formula, symmetry, system, functional, remark, result, experiment
Ir(111)/MnP-structured NiGe(111) stack, -, -, r2SCAN+rVV10, this method failed its lab check, reversible work per unit area to separate the interface into two free surfaces 3.65 J m⁻²; adhesion work (no more than twice the surface energy of the metal) 3.65 J m⁻²; equilibrium wetting angle θeq 75 degrees, -
monoclinic Bi3SeS3, "P21/m, no. 11", conduction-band electrons, r2SCAN + spin-orbit coupling, "The undoped crystal's own electrons and holes change the coefficient by 10 μV/K or more up to 10²¹ per cm³ at 300 K, up to 10²¹ at 600 K and up to 10²¹ at 900 K, and the second set's often at heavier doping and lower temperature too. Those values, of which some even have their sign reversed, hang on the overlap, and on giving electrons and holes the same relaxation time. r2SCAN can close a real gap. HSE06 gives these bands no gap", "S (900 K, doping 1e+18 cm⁻³) -12 uV/K; S (900 K, doping 1e+19 cm⁻³) -12 uV/K; S (900 K, doping 1e+20 cm⁻³) -11 uV/K; S (900 K, doping 1e+21 cm⁻³) -6 uV/K", -
RaP2O6, P-31m, -, PET-MAD-S 1.6 (machine-learned potential), -, bulk modulus 130 GPa, -
monoclinic SrTh2GeNb2O12, "C2/c, no. 15", -, HSE06, -, computed minimum vertical gap between the valence and conduction bands 5.40 eV, -
P4/nmm SrHCl(101) on F-43m GaP(110), -, -, r2SCAN+rVV10, -, work per unit area to separate the interface into two free surfaces 0.50 J m⁻²; closest atomic contact across the interface 1.66 angstrom; interface dipole (ID) -0.62 eV, -
tetragonal VNbY2O8, "I-4m2, no. 119", -, HSE06+BSE, -, binding energy of the lowest Q = 0 exciton 1.575 eV; lowest dipole-allowed exciton energy 3.906 eV; 589 nm refractive index with excitonic contributions included 2.063, -
amorphous La51Nb49 oxide, -, -, r2SCAN+rVV10, a learned potential made the glass, specific heat capacity in the harmonic approximation at 100 K 0.184 J g⁻¹ K⁻¹; specific heat capacity in the harmonic approximation at 150 K 0.263 J g⁻¹ K⁻¹; specific heat capacity in the harmonic approximation at 200 K 0.321 J g⁻¹ K⁻¹; specific heat capacity in the harmonic approximation at 250 K 0.363 J g⁻¹ K⁻¹; specific heat capacity in the harmonic approximation at 300 K 0.394 J g⁻¹ K⁻¹; specific heat capacity in the harmonic approximation at 400 K 0.432 J g⁻¹ K⁻¹, -
tetragonal K4PoSe, "P4/mmm, no. 123", -, r2SCAN+rVV10, -, me* in the ab plane 0.32 mₑ; conduction-band effective mass along c 0.29 mₑ, -
tetragonal Bi4InAu3Ba2, "P-4m2, no. 115", -, r2SCAN+rVV10, -, absolute value of the nuclear quadrupole coupling constant of indium 197 MHz; max. NQR freq. (In) 32.8 MHz, -
rhombohedral Ta3PuCs2O12, "R-3m, no. 166", -, HSE06, -, computed minimum vertical gap between the valence and conduction bands 2.49 eV, -
cubic PbSe(111)/rhombohedral Ca2AsI(0001), -, -, r2SCAN+rVV10, -, work per unit area to separate the interface into two free surfaces 0.233 J m⁻²; closest atomic contact across the interface 3.84 angstrom; interface dipole (ID) -0.677 eV, -
monoclinic In2ZnCu2S5, "Cm, no. 8", -, r2SCAN, -, C11 123 GPa; C12 39.7 GPa; C13 58.2 GPa; C22 124 GPa; C23 60.2 GPa; C33 102 GPa, -
Tl2HfCl2Br4, C2/m, -, rev-vdW-DF2, doubtful, directionally averaged hole effective mass (harmonic mean) 1.499 mₑ, -
cubic TiN(100)/hexagonal CaIn2P2(0001), -, -, r2SCAN+rVV10, this method failed a lab check: work of separation, work per unit area to separate the interface into two free surfaces 1.28 J m⁻², -
monoclinic KH3FPO4, "P21/c, no. 14", -, r2SCAN, -, ΔE(VB1–VB2) 0.00 eV, -
cubic CdCoHo4, "F-43m, no. 216", -, r2SCAN, -, σ_abs/V for a small spherical nanoparticle in water at λ = 400–700 nm 15 μm²/μm³; σ_abs/V for a small spherical nanoparticle in water at λ = 700–1350 nm 5.1 μm²/μm³, -
ThV2O6, C2/m, -, r2SCAN+U, -, magnetic ordering (Curie) temperature 38 K; mean-field estimate of the ordering temperature 78 K; Curie–Weiss temperature 78 K; total magnon bandwidth W_mag 76 meV; spin wave stiffness parameter Dsw 45 meV Å²; exchange stiffness constant 0.33 pJ/m, -
tetragonal Ga2MnS4, "I-4, no. 82", -, PBEsol+DMFT, -, maximum long-time d-shell magnetic moment in the paramagnetic phase 4.784 μ_B; maximum equal-time d-shell moment 4.807 μ_B, -
tetragonal ZnPt4Sr2Ge3, "P-4m2, no. 115", -, r2SCAN, -, DOS at EF 0.51 per eV per atom, -
Fm-3m CaS(100) on R3m InSe(0001), -, -, r2SCAN+rVV10, -, work per unit area to separate the interface into two free surfaces 0.268 J m⁻²; closest atomic contact across the interface 3.40 angstrom; interface dipole (ID) -0.182 eV, -
orthorhombic As2O5(101)/rhombohedral Al2O3(0001), -, -, r2SCAN+rVV10, -, work per unit area to separate the interface into two free surfaces 1.62 J m⁻²; closest atomic contact across the interface 1.75 angstrom; interface dipole (ID) 0.808 eV, -
trigonal IrMn2Sr3O9, "P-3m1, no. 164", -, r2SCAN+U, -, absorptive part ε2 of the interband dielectric function averaged from 800 to 2500 nm 5.7, -
trigonal Ag2SrC2O6, "P-3, no. 147", -, HSE06+BSE, -, binding energy of the lowest Q = 0 exciton 1.220 eV; lowest dipole-allowed exciton energy 3.503 eV; 589 nm refractive index with excitonic contributions included 1.822, -
hexagonal IrRuBa3LiO9, "P63mc, no. 186", -, r2SCAN, -, E above hull 0.0 meV per atom; E_coh 5.21 eV/atom; crystallographic density Dx 6.87 g/cm^3; SOC-corrected formation energy -2.106 eV/atom, -
rhombohedral MnY3Na3S8, "R-3m, no. 166", -, HSE06, -, computed energy gap 1.30 eV, -
cubic InCd3, "Pm-3m, no. 221", "biaxial ε∥ = +2.4%, (001) plane", PBEsol, without LO-TO splitting, highest phonon wavenumber at q = 0 (without LO–TO splitting) 117 cm^-1, -
monoclinic Ni3SiS4, "C2, no. 5", -, r2SCAN, -, Ni 3d electron count per atom (filled states) 8.7; normalized first moment of the occupied Ni 3d projected density of states about EF -2.16 eV; Si 3p electron count per atom (filled states) 2.2; S 3p electron count per atom (filled states) 4.7; normalized first moment of the occupied S 3p projected density of states about EF -4.92 eV, -
orthorhombic SnTiO4, "Cmmm, no. 65", -, r2SCAN, -, computed Kane energy EP of the lowest direct interband transition 0.00 eV, -
hexagonal MoV2B6, "P6/mmm, no. 191", -, r2SCAN, -, average volume per atom 8.1 Å³ per atom, -
triclinic AgGd3O6, "P-1, no. 2", -, r2SCAN, -, avg. Bader vol. (Ag) 15.7 Å³; avg. Bader vol. (Gd) 14.4 Å³; avg. Bader vol. (O) 13.6 Å³, -
In, Cmcm, -, r2SCAN, -, average volume per atom 26.6 Å³ per atom, In (I4/mmm): volume = 26.02 Å³/atom (diffraction)
tetragonal CdBaPF, "P4/nmm, no. 129", conduction-band electrons, HSE06 + spin-orbit coupling, -, "S (300 K, doping 1e+18 cm⁻³) -368 uV/K; S (300 K, doping 1e+19 cm⁻³) -182 uV/K; S (300 K, doping 1e+20 cm⁻³) -58 uV/K", -